Calculated properties

compound	symmetry	case	method	result	lab value
Nb$_{2}$Te$_{3}$ (100)	C2/m	d$_{slab}$ = 12.4 Å	DFT (LDA)	density of states within about 0.2 eV of the Fermi energy 0.498 states/eV per atom	-
Ca$_{2}$Pd$_{4}$Si$_{3}$	Cmce	-	DFT (r2SCAN)	Pd 4d electron count per atom (filled states) 9.4; centre of gravity of the occupied Pd 4d states with respect to the Fermi energy -3.87 eV; Si 3p electron count per atom (filled states) 3.1; centre of gravity of the occupied Si 3p states with respect to the Fermi energy -3.58 eV	-
CuGaCr$_{4}$S$_{8}$	F$\bar{4}$3m	-	DFT (r2SCAN)	maximum integrated spin magnetization within an atomic sphere 2.73 Bohr magnetons; total energy of the lowest non-AM ordering minus that of the lowest AM ordering -23 meV per magnetic atom	ordered moment = 2.47 μB (for Cr, 2 K, powder neutron diffraction)
CaZnP	C2/m	-	DFT (r2SCAN)	average Ca vibrational frequency ω$_{av}$ 178 cm^-1; average Zn vibrational frequency ω$_{av}$ 139 cm^-1; average P vibrational frequency ω$_{av}$ 239 cm^-1	-
CsLaGeI6	P312	-	r²SCAN+rVV10	centroid of the occupied Ge 4s PDOS (E$_{VBM}$ = 0) -6.10 eV; Ge 4p electron count per atom (filled states) 1.8; I 5p electron count per atom (filled states) 5.3; centroid of the occupied I 5p PDOS (E$_{VBM}$ = 0) -1.37 eV	-
Cs$_{2}$Dy$_{2}$HfS$_{6}$	C2/m	-	r²SCAN+rVV10	density of states effective mass for electrons 0.79 mₑ; effective conduction band density of states (300 K) 1.8e+19 per cm³; energy distance from the lowest conduction band to the next 0.47 eV; hole effective mass 0.86 mₑ; valence band DOS mass 2.1 mₑ; effective density of states in the valence band at 300 K 7.4e+19 per cm³	-
CuInSiTe$_{4}$	I$\bar{4}$	-	r²SCAN+rVV10	valence-band separation E$_{v1}$ − E$_{v2}$ 0.00 eV	-
matlockite-type bismuth oxybromide	-	conduction electrons	r²SCAN with spin–orbit coupling	Seebeck coefficient at 900 K and a carrier concentration of 1e+18 cm⁻³ -578 uV/K; Seebeck coefficient at 900 K and a carrier concentration of 1e+19 cm⁻³ -381 uV/K; Seebeck coefficient at 900 K and a carrier concentration of 1e+20 cm⁻³ -195 uV/K; Seebeck coefficient at 900 K and a carrier concentration of 1e+21 cm⁻³ -66 uV/K	-
Rb2GeS3	C2/m	(11-1) surface, ending in Rb over S, from the bulk band edges	r²SCAN+rVV10	conduction band minimum below the vacuum level 2.2 eV	-
ZnScAlS$_{4}$	Imma	temperature: 600 K	DFT (r2SCAN)	lattice thermal conductivity along the a axis 3.7 W/(m·K); b-direction phonon thermal conductivity k$_{ph}$ 3.8 W/(m·K); κ$_{lat}$ (c axis) 3.7 W/(m·K)	-
Sc10Sn3Sb3	P-62m	-	DFT (r2SCAN)	compression modulus 79 GPa	-
ZnInAlTe2Se2	P1	-	r²SCAN+rVV10	Pugh ratio (K/G) 1.84; longitudinal sound velocity 3.59 km/s; speed of sound (transverse waves) 2.01 km/s; average speed of sound 2.24 km/s; T$_{Debye}$ 218 K; minimum lattice thermal conductivity 0.45 W/(m·K)	-